PBEsol+D3(BJ) run on cubic Cs2RbSbF6 (Fm-3m) finished: calculated E_g^dir = 4.041 eV
evGW@r²SCAN run on monoclinic ordered AlI0.5Br0.5 (C2/m), at the lattice parameters of Ga2IBr finished: calculated E_g^dir = 1.997 eV
GW (G0W0@PBEsol) run on SrZnOTe (P63mc) finished: calculated E_g^dir = 3.035 eV
EV93 run on zinc-blende boron monophosphide (F-43m), +3% [001]/[110] shear strain finished: calculated E_g^dir = 2.966 eV; vs experiment: BP (F-43m): smallest direct gap 4.25 eV (film, photo- and electroreflectance)
mBJ run on orthorhombic ZrSi2C3 (Pmm2) finished: calculated E_g^dir = 1.160 eV
HSE06 run on trigonal Ca2ZnO3 (P-3m1) finished: calculated E_g^dir = 4.831 eV
HSEsol run on perovskite bismuth indate(010) surface (Pna2_1), thickness t = 8.4 Å finished: calculated E_g^dir = 3.847 eV
WC run on MgZn2Se3 (I-4m2), -2% biaxial strain in the (001) plane finished: calculated E_g^dir = 1.530 eV
r²SCAN0 run on 8H-carborundum, uniaxially strained by +3% along [1-100], zero transverse strain finished: calculated E_g^dir = 4.727 eV; vs experiment: unstrained SiC (3C, F-43m): smallest direct gap 6.0 eV (298 K)
evGW0@r²SCAN run on KAsO3 (R-3) finished: calculated E_g^dir = 6.445 eV
LC-ωPBE run on GaBP2 (P-4m2) finished: calculated E_g^dir = 6.006 eV
r2SCAN run on rhombohedral B5As2P3 (R3m) finished: calculated E_g^dir = 2.907 eV
HSE06+D3(BJ) run on C6H5I2N (P212121), +1% biaxial strain in the (010) plane finished: calculated E_g^dir = 3.813 eV, hole conductivity effective mass (directional harmonic mean) = 3.627 m_0
HSE06 run on orthorhombic Cs4Mg2Cd2BiSb3 (Fmm2), pressurized to 1.5 GPa finished: calculated E_g^dir = 0.754 eV
r²SCAN+rVV10 run on monoclinic Bi4Te4SeS (P2/m) finished: calculated E_g^dir = 0.551 eV
PBEsol run on monoclinic Ag2CdSiSe3Te (Cm) finished: calculated E_g^dir = 0.237 eV
HSE06 run on rock-salt ZnO (Fm-3m), +1.5% biaxial strain in the (110) plane, other dimensions held finished: calculated E_g^dir = 3.410 eV; vs experiment: unstrained ZnO (adamantine, P63mc): band gap 3.3 eV (300 K)
B1WC run on trigonal Mg4HgZnO6 (P-3m1) finished: calculated E_g^dir = 2.426 eV, median optical transition energy E_med = 9.844 eV
TASK run on hexagonal molybdenum dinitride (MoN2) (P-6m2), pressurized to 4 GPa finished: calculated E_g^dir = 1.365 eV
rev-vdW-DF2 run on rhombohedral sodium lutetium sulfide (NaLuS2) (R-3m) finished: calculated E_g^dir = 3.229 eV
HSE06 run on Ba3SrTa2O9 (P63/m), at 9 GPa finished: calculated E_g^dir = 5.768 eV
vdW-DF-C09 run on orthorhombic PbAg2GeO4 (I222), pressurized to 16 GPa finished: calculated E_g^dir = 1.217 eV
AM05 run on monoclinic K2InCl5 (C2) finished: calculated E_g^dir = 3.742 eV
vdW-DF-C09 run on monoclinic SbAlBr6 (C2/m) finished: calculated E_g^dir = 2.370 eV
DD-RSH-CAM run on chalcopyrite MgSnP2 finished: calculated E_g^dir = 2.130 eV
B1WC run on monoclinic C2H5O3Re (P2_1/c), pressurized to 1.5 GPa finished: calculated E_g^dir = 4.989 eV
HSE06 run on monoclinic Pb5S2Se2Te (C2/m), [010] axis strained uniaxially by -1.5% finished: calculated E_g^dir = 0.785 eV, strain energy E_s = 2.765 meV per atom, σ_uniaxial (tensile > 0) = -2.027 GPa
PBE0 run on In3SbAs2 (I-4m2) finished: calculated E_g^dir = 0.742 eV
PBEsol run on tetragonal potassium tellurate(VI) (K2TeO4) (I4/mmm), at the lattice parameters of Rb2TeO4 finished: calculated E_g^dir = 1.720 eV
DSH run on K2Ba2BiSb (P-4m2), -2.25% biaxial strain in the (100) plane, other dimensions held finished: calculated E_g^dir = 1.958 eV
mBJ run on Cs3NaAu4 (Pm-3m) finished: calculated E_g^dir = 1.696 eV
HSE06 run on orthorhombic ordered Cd0.5Zn0.5Te (Pmc2_1), +4.5% [100]/[001] shear strain finished: calculated E_g^dir = 1.761 eV